| Formula | Symmetry | Case | Method | Remark | Result | experiment |
|---|---|---|---|---|---|---|
| MgBe4O5 | I-4 | - | DFT-r2SCAN | - | formation enthalpy -2.88 eV per atom | - |
| ReCl5 | C2/c | - | a test of r2SCAN+rVV10's magnetic order (no splitting calculated) | - | HSE06-calculated average altermagnetic (AM) splitting of opposite-spin bands 0.000 eV | - |
| TiV3C4 | Pm-3m, #221 | - | DFT-r2SCAN | - | modulus of rigidity (G) 221 GPa; elastic modulus 534 GPa | - |
| TiAl2 | P-3m1, #164 | - | EAM (force field) | - | average volume per atom 17.3 A^3/atom | TiAl2 (Cmmm): volume = 16.09 Å³/atom (diffraction) |
| RbCl3 | R-3m, #166 | - | DD-RSH-CAM with spin-orbit coupling | - | calculated difference between the lowest direct and fundamental band gaps (E_dir − E_g) in DD-RSH-CAM 0.20 eV | - |
| U2SbTe | P4/mmm, #123 | - | DFT-PBE | - | max. atomic moment 2.69 μ_B; saturation magnetisation μ_0M_s 0.71 T; abs(P(E_F)) 82 %; ferromagnetic stabilization energy relative to the lowest competing magnetic order 51 meV per magnetic atom | - |
| NaMn2As2 | I4/mmm, #139 | double counting: fixed, kelvin: 600 | PBEsol+DMFT at 600 K with a fixed double counting | - | proportion of states on the magnetic ions at the poorer edge of the DMFT band gap, defined as 0 if the gap is absent or set by a broad band 0.0 % | - |
| Nb3Ru2CuSn3 | Imm2, #44 | - | DFT-r2SCAN | - | average volume per atom 19.4 A^3/atom | - |
| KTlTe2 | I4/mcm, #140 | - | r2SCAN+rVV10 | - | low-frequency dielectric constant 15.6 | - |
| copper(110) surface | - | slab thickness = 7.6 Å | rSCAN | doubtful | near-Fermi-level density of states (DOS, window half-width ≈ 0.2 eV) 0.366 states/eV per atom | - |
| rock-salt ScS | Fm-3m | at 4 GPa | MACE-MPA-0 (machine-learned potential) | - | average volume per atom 17.0 A^3/atom | ScS (Fm-3m) at ambient pressure: volume = 17.23 Å³/atom (diffraction) |
| NaNbSe2 | P63/mmc, #194 | - | DFT-HSE06 | - | calculated band gap 0.98 eV | - |
| LaYBr2 | P-3m1, #164 | - | phonons alone in PBEsol, at 300 K | - | electron mean free path at room temperature 13.5 nm | - |
| TiSiC2 | P-4m2, #115 | - | DFT-PBEsol | - | lowest optical-branch frequency at the BZ center (negative for an imaginary mode) 255.9 cm-1 | - |
| ScMo2B4 | Immm | - | DFT-r2SCAN | - | D_calc 6.65 g/cm3; E_coh 6.43 eV per atom; D(E_F) 0.21 per eV per atom | - |
| α-Zr | P63/mmc | - | optB86b-vdW | without LO-TO splitting | ω_max(Γ) 160 cm-1 | - |
| LuCo4B | P6/mmm, #191 | - | DFT-r2SCAN | the magnetic order is undecided | max. atomic moment 1.92 μ_B; saturation magnetisation μ_0M_s 0.74 T; abs(P(E_F)) 32 % | saturation moment per atom = 0.357 μB |
| NaZn4P3 | R-3m, #166 | - | DFT-HSE06 | - | calculated band gap 1.15 eV | - |
| lutetium | P63/mmc, #194 | under uniaxial strain of +1% in the [0001] direction | PET-OMAD-S (machine-learned potential) | - | lowest optical-branch frequency at the BZ center (negative for an imaginary mode) 64.30 cm-1 | - |
| RbCo2F6 | F-43m, #216 | - | DFT-HSE06 | - | magnetic moment per atom 0.00 μ_B/atom | - |
| CsAg2BaTe4 | I4mm | - | DFT-r2SCAN | - | magnetic moment per atom 0.00 μ_B/atom | - |
| B4PN3 | P-43m, #215 | - | GFN1-xTB (tight binding) | - | orientationally averaged effective hole mass (harmonic average) 0.557 m_e; VRH shear modulus G 240.7 GPa; modulus of elasticity (Hill average) 566.7 GPa; maximum zone-centre phonon frequency ω_max of the modelled cell 1081 cm-1; mixing energy relative to BP and BN in the F-43m structure 416.8 meV/atom; VRH Poisson's ratio 0.177 | - |
| β-gallium(II) sulfide | P63/mmc, #194 | two-dimensional (2D) nanosheet, 1L | HSE06@PBE | - | calculated band gap 3.33 eV | GaS (hexagonal layered, P63/mmc): optical gap = 3.02 eV (few layers, film, 2 layers, UV-visible absorption spectroscopy) |
| UAl3C3 | P63/mmc | - | DFT-r2SCAN | - | D_calc 6.72 g/cm3; signed distance to the hull of all other phases (positive above) -50 meV/atom; E_coh 5.91 eV per atom; D(E_F) 0.18 per eV per atom | - |